DFT results

formula  space group  case  theory  result  lab value
C5H3Cl2HgI2N  C2/c  -  r2SCAN+rVV10  hole eff. mass (b direction) 0.41 m0  -
cubic BaSnO3(100) deposited on tetragonal LaOBr(001)  -  -  r2SCAN+rVV10  work of separation (WoS) 0.456 J m⁻²; minimum interfacial distance 2.89 Å; interface dipole barrier 1.15 eV  -
NiPtIn4  P4/mmm  -  r2SCAN meta-GGA  absorption cross section per unit volume of a small sphere in water from 400 to 700 nm 18 μm²/μm³; absorption cross section per unit volume of a small sphere in water from 700 to 1350 nm 4.0 μm²/μm³  -
6-MnP4  -  -  r2SCAN meta-GGA  manganese 3d occupation number per atom 6.2; DOS-weighted average of E − E_VBM over occupied Mn 3d states -1.85 eV; phosphorus 3p occupation number per atom 3.4; DOS-weighted average of E − E_VBM over occupied P 3p states -4.97 eV  -
Ga2Se2Te  I4_1md  +0.5% axial strain in the [001] direction  r2SCAN+SOC  E_strain 0.093 meV/atom; stress along the uniaxial loading direction (positive for tension) 0.204 GPa  -
YNi4Sn  Cmmm  -  HISS  lowest zone-center optical phonon frequency (negative if imaginary) 77.66 cm-1  -
witherite (BaCO3)  -  evaluated at temperature T = 300 K  r2SCAN meta-GGA  phonon frequency below which 50% of the heat is carried for a grain size of 100 nm 60 cm-1  -
FePS  Pmn21  -  r2SCAN meta-GGA  Fe 3d contribution to N(EF) in states per eV per Fe atom 0.17; P 3p contribution to N(EF) in states per eV per P atom 0.053; S 3p contribution to N(EF) in states per eV per S atom 0.14  -
tetragonal U3Si  -  -  MACE-MPA-0 (machine-learned potential)  ΔEf -0.23 eV per atom  formation enthalpy = -100 kJ/mol (fluorine bomb calorimetry)
CuAlGeS4  I-4  at 300 K  r2SCAN meta-GGA  phonon frequency below which 50% of the heat is carried for a grain size of 100 nm 61 cm-1; phonon frequency below which 90% of the heat is carried for a grain size of 100 nm 109 cm-1  -
Ca3Ag8  C2/m  -  r2SCAN meta-GGA  perceptual lightness L* 89; a* -2; colour coordinate b* 2; C*ab 3  -
luzonite-type InGa3As4  -  As_Ga  r2SCAN+rVV10 with HSE06 band edges  0–0 transition energy for hole capture starting from charge state 0 0.67 eV; Franck–Condon relaxation energy on hole trapping by the 0 charge state 0.10 eV; Eem (radiative h⁺ capture, initial charge 0) 0.57 eV; PL FWHM (300 K, hole capture, initial charge 0) 0.17 eV  -
Sr2AgF8  Immm  -  r2SCAN meta-GGA  root-mean-square displacement of Ag along one axis at 0 K 0.037 Å; root-mean-square displacement of Sr along one axis at 0 K 0.042 Å; root-mean-square displacement of F along one axis at 0 K 0.067 Å  -
SiSe2  C2/c  -  HSE06 hybrid DFT  mean Se-site bond distance (CN = 2) 2.288 Å  -
Ag2ZnSiO4  Pc  biaxially strained by +3% in the (001) plane, cell otherwise fixed  r2SCAN meta-GGA  lowest zone-center optical phonon frequency (negative if imaginary) 38.66 cm-1  -
CsKCo2Cl8  P-1  -  r2SCAN+U+rVV10  shortest Co–Cl bond length 2.17 Å; shortest K–Cl bond length 3.11 Å; shortest Cs–Cl bond length 3.53 Å  -